orthorhombic Na$_3$C$_4$S [#71]
functional: a learned potential, harmonic, at constant volume, on a structure that the potential relaxed and DFT didn't
MLIP harmonic C$_V$(298 K): 132.8 J/(mol K)

zircon ScVO$_4$
functional: DFT (PBEsol)
frequency of the lowest Γ-point optical mode (negative values denote imaginary frequencies): 97.50 cm-1
mean linear thermal expansivity at 300 K: 5.458 10⁻⁶/K
overall Grueneisen parameter (T = 300 K): 1.000
C$_p$ at 300 K: 111.06 J/(mol K)
entropy at 298.15 K: 110.82 J/(mol K)
observed: linear thermal expansion coefficient 12.95 10⁻⁶/K (zircon, along c, 293 to 1473 K, high-temperature XRD)

cubic TiNb [#221], (110) face, 4.6 Å film
functional: PBEsol+DMFT
Sommerfeld coefficient: 8.180 mJ/(mol K²)

orthorhombic RuInAs$_2$ [#31]
functional: PET-MAD, harmonic, at constant volume, on a structure that the potential relaxed and DFT didn't
MLIP harmonic C$_V$(298 K): 93.6 J/(mol K)

orthorhombic Ba$_2$AgTe [#63]
functional: r²SCAN+rVV10
energy above the convex hull: 66 meV atom⁻¹
atomisation energy per atom: 3.64 eV atom⁻¹
DOS(E$_F$): 0.72 per eV per atom
γ$_{band}$: 6.76 mJ/(mol K²)
ρ: 5.27 g/cm^3
energy of formation including the spin-orbit interaction: -1.109 eV atom⁻¹

La3Mg3Ir2Au [P-62m]
functional: DFT (r2SCAN)
energy above the convex hull: 0.0 meV atom⁻¹
atomisation energy per atom: 4.52 eV atom⁻¹
DOS(E$_F$): 0.68 per eV per atom
γ$_{band}$: 14.40 mJ/(mol K²)
ρ: 8.53 g/cm^3
energy of formation including the spin-orbit interaction: -0.673 eV atom⁻¹

MgSeO4 [Pnma]
functional: DFT (r2SCAN)
vib. entropy (50 K): 6.0 J/(mol K)
vib. entropy (100 K): 25.8 J/(mol K)
vib. entropy (200 K): 69.6 J/(mol K)
vib. entropy (298 K): 107.4 J/(mol K)
vib. entropy (600 K): 192.6 J/(mol K)
vib. entropy (1000 K): 264.0 J/(mol K)

Gd3Co2Ge4 [C2/m]
functional: DFT (r2SCAN)
energy above the convex hull: 21 meV atom⁻¹
atomisation energy per atom: 4.80 eV atom⁻¹
DOS(E$_F$): 0.38 per eV per atom
γ$_{band}$: 8.10 mJ/(mol K²)
ρ: 8.44 g/cm^3

Ta$_2$AlC MAX phase [#194]
functional: r²SCAN+DMFT at 600 K with a fixed double counting, paramagnetic
paramagnetic DMFT band gap: 0.0 eV
DMFT mass renormalization: 1.05
DMFT-calculated electronic heat capacity coefficient per f.u.: 3.0 mJ/(mol K²)
largest DMFT instantaneous local moment m$_{inst}$ along the spin quantisation axis: 1.65 μ_B
DMFT long-time local moment along one axis in the paramagnetic state, maximum over sites: 0.04 μ_B
observed: band gap 0 eV (211 MAX phase, a metal, no gap), Sommerfeld coefficient 7.08 mJ/(mol K²) (211 MAX phase, low-temperature heat capacity)

tetragonal EuIr$_4$In$_2$Ge$_4$ [#121]
functional: r²SCAN, harmonic
first phonon band gap edge ratio from r2SCAN (upper/lower, 1 when there is no gap): 1.06
zero-point energy (ZPE) calculated with r2SCAN: 27.6 meV atom⁻¹
vibrational contribution to the entropy at 298 K using the r²SCAN functional: 405 J/(mol K)

pyrochlore Ca$_2$Ir$_2$O$_7$
functional: DFT (r2SCAN)
energy above the convex hull: 0.0 meV atom⁻¹
atomisation energy per atom: 5.28 eV atom⁻¹
DOS(E$_F$): 0.44 per eV per atom
γ$_{band}$: 11.4 mJ/(mol K²)
ρ: 7.24 g/cm^3
energy of formation including the spin-orbit interaction: -1.824 eV atom⁻¹

monoclinic CoNiSn$_2$ [#10]
functional: DFT (r2SCAN)
energy above the convex hull: 39 meV atom⁻¹
atomisation energy per atom: 4.04 eV atom⁻¹
DOS(E$_F$): 0.44 per eV per atom
γ$_{band}$: 4.16 mJ/(mol K²)
ρ: 8.68 g/cm^3
energy of formation including the spin-orbit interaction: -0.064 eV atom⁻¹

hexagonal Ca$_2$Mg$_2$CuP$_3$ [#194]
functional: DFT (r2SCAN)
C$_V$ at 50 K: 32.8 J/(mol K)
C$_V$ at 100 K: 98.4 J/(mol K)
C$_V$ at 200 K: 160.8 J/(mol K)
C$_V$ at 298 K: 180.0 J/(mol K)
C$_V$ at 600 K: 194.4 J/(mol K)
C$_V$ at 1000 K: 197.6 J/(mol K)

a-SiNH (atomic ratio Si:N:H = 77:11:12, density 2.346 g/cm³)
functional: r²SCAN+rVV10
remark: a learned potential made the glass
S$_{vib}$ at T = 300 K: 2.06 k_B per atom
energy of zero-point motion: 86.0 meV atom⁻¹

orthorhombic Tb$_3$Co$_2$Ge$_3$ [#63]
functional: DFT (r2SCAN)
energy above the convex hull: 13 meV atom⁻¹
DOS(E$_F$): 0.32 per eV per atom
γ$_{band}$: 6.08 mJ/(mol K²)
ρ: 8.79 g/cm^3
total magnetic moment μ$_{tot}$ excluding 4f electrons: 0.00 μB per formula unit

orthorhombic Ir$_3$Co$_4$ [#44]
functional: PBEsol+DMFT
remark: not the ground state
Sommerfeld coefficient: 51.940 mJ/(mol K²)

hexagonal YCo$_2$ [#191]
functional: DFT (r2SCAN)
energy above the convex hull: 23 meV atom⁻¹
atomisation energy per atom: 4.64 eV atom⁻¹
DOS(E$_F$): 0.26 per eV per atom
γ$_{band}$: 1.86 mJ/(mol K²)
ρ: 6.51 g/cm^3
observed: YCo2 (Fd-3m): Sommerfeld coefficient 36.3 mJ/(mol K²)

triclinic La$_4$AgCu$_6$S$_{10}$ [#2]
functional: DFT (r2SCAN)
energy above the convex hull: 15 meV atom⁻¹
atomisation energy per atom: 4.75 eV atom⁻¹
DOS(E$_F$): 0.44 per eV per atom
γ$_{band}$: 21.8 mJ/(mol K²)
ρ: 5.50 g/cm^3

rhombohedral MnTi(SO$_4$)$_3$ [#161]
functional: r²SCAN+U
C$_V$ at 50 K: 51 J/(mol K)
C$_V$ at 100 K: 121 J/(mol K)
C$_V$ at 200 K: 212 J/(mol K)
C$_V$ at 298 K: 272 J/(mol K)
C$_V$ at 600 K: 360 J/(mol K)
C$_V$ at 1000 K: 398 J/(mol K)

A-type Pr$_2$O$_3$ [#164]
functional: DFT (r2SCAN)
vib. entropy (50 K): 10.5 J/(mol K)
vib. entropy (100 K): 35.5 J/(mol K)
vib. entropy (200 K): 84.5 J/(mol K)
vib. entropy (298 K): 123.5 J/(mol K)
vib. entropy (600 K): 202.5 J/(mol K)
vib. entropy (1000 K): 264.5 J/(mol K)
observed: standard entropy 155.6 J/(mol K) (hexagonal, 298 K)

double perovskite Ba2CoReO6
functional: r²SCAN+U
C$_V$ at 50 K: 44 J/(mol K)
C$_V$ at 100 K: 104 J/(mol K)
C$_V$ at 200 K: 175 J/(mol K)
C$_V$ at 298 K: 208 J/(mol K)
C$_V$ at 600 K: 237 J/(mol K)
C$_V$ at 1000 K: 245 J/(mol K)

monoclinic C$_7$H$_6$N$_4$Zn [#15]
functional: r²SCAN+rVV10
vib. entropy (50 K): 22 J/(mol K)
vib. entropy (100 K): 58 J/(mol K)
vib. entropy (200 K): 124 J/(mol K)
vib. entropy (298 K): 182 J/(mol K)
vib. entropy (600 K): 340 J/(mol K)
vib. entropy (1000 K): 506 J/(mol K)

Ba2RuO5 [P4/mmm]
functional: DFT (r2SCAN)
energy above the convex hull: 72 meV atom⁻¹
atomisation energy per atom: 5.17 eV atom⁻¹
DOS(E$_F$): 0.12 per eV per atom
γ$_{band}$: 2.32 mJ/(mol K²)
ρ: 5.69 g/cm^3

YZnNiGe2 [I-4m2]
functional: PBEsol+DMFT
Sommerfeld coefficient: 2.950 mJ/(mol K²)

orthorhombic DySnGe [#63]
functional: DFT (r2SCAN)
C$_V$ at 50 K: 33.6 J/(mol K)
C$_V$ at 100 K: 58.5 J/(mol K)
C$_V$ at 200 K: 70.2 J/(mol K)
C$_V$ at 298 K: 72.6 J/(mol K)
C$_V$ at 600 K: 74.4 J/(mol K)
C$_V$ at 1000 K: 74.7 J/(mol K)

rhombohedral ZrTi$_2$Ni$_9$ [#166]
functional: DFT (r2SCAN)
energy above the convex hull: 21 meV atom⁻¹
atomisation energy per atom: 5.18 eV atom⁻¹
DOS(E$_F$): 0.23 per eV per atom
γ$_{band}$: 6.4 mJ/(mol K²)
ρ: 8.34 g/cm^3

monoclinic Rh$_3$Pd$_2$Pt$_4$ [#12]
functional: DFT (r2SCAN)
energy above the convex hull: 31 meV atom⁻¹
atomisation energy per atom: 5.25 eV atom⁻¹
DOS(E$_F$): 1.15 per eV per atom
γ$_{band}$: 24.30 mJ/(mol K²)
ρ: 16.23 g/cm^3
energy of formation including the spin-orbit interaction: -0.006 eV atom⁻¹

CuPt2RhO6 [Cmmm]
functional: DFT (r2SCAN)
vib. entropy (50 K): 12 J/(mol K)
vib. entropy (100 K): 46 J/(mol K)
vib. entropy (200 K): 122 J/(mol K)
vib. entropy (298 K): 188 J/(mol K)
vib. entropy (600 K): 335 J/(mol K)
vib. entropy (1000 K): 456 J/(mol K)

monoclinic La$_3$Pd$_3$Ge$_8$ [#12]
functional: DFT (r2SCAN)
energy above the convex hull: 109 meV atom⁻¹
atomisation energy per atom: 4.59 eV atom⁻¹
DOS(E$_F$): 0.36 per eV per atom
γ$_{band}$: 11.8 mJ/(mol K²)
ρ: 7.44 g/cm^3

orthorhombic Pd$_3$CuZn [#63], (110) face, 7.9 Å film
functional: PBEsol+DMFT
remark: doubtful: differences from other cells or methods may come from unequal k-meshes, smearings or other settings
Sommerfeld coefficient: 4.830 mJ/(mol K²)

rhombohedral K$_6$Li$_2$MnW$_6$O$_{24}$·12H$_2$O [#166]
functional: harmonic phonons (r²SCAN+U+rVV10, with PBEsol+U's Born charges)
r2SCAN+U top-to-bottom frequency ratio of the first phonon gap (1 if gapless): 1.06
zero-point vibrational energy (ZPVE) calculated with r2SCAN+U: 145.0 meV atom⁻¹
S$_{vib}$ (298 K, r2SCAN+U): 1305 J/(mol K)
phonon heat capacity at 298 K in the harmonic approximation (r2SCAN+U): 1178 J/(mol K)

cubic CaPdAu$_4$ [#216]
functional: DFT (r2SCAN)
energy above the convex hull: 51 meV atom⁻¹
atomisation energy per atom: 3.75 eV atom⁻¹
DOS(E$_F$): 0.23 per eV per atom
γ$_{band}$: 3.24 mJ/(mol K²)
ρ: 13.39 g/cm^3
energy of formation including the spin-orbit interaction: -0.448 eV atom⁻¹